crystal  symmetry  system  theory  V/N [Å3/atom]  expt.
D019 Fe3Sn  P63/mmc  +2.4% biaxial strain in the (0001) plane  MACE-MPA-0 (machine-learned potential)  15  unstrained Fe3Sn (P63/mmc): volume 13.98 Å³/atom (diffraction)
LaInSe2  R3m  -  PET-OMAD-S (machine-learned potential)  30  -
Nb$_{2}$C (diniobium carbide)  P-3m1  +1% (11-20) biaxial strain  DFT-PBEsol  14  -
ordered InAs$_{0.4}$Sb$_{0.6}$  Cm  -  DFT (r2SCAN)  32  -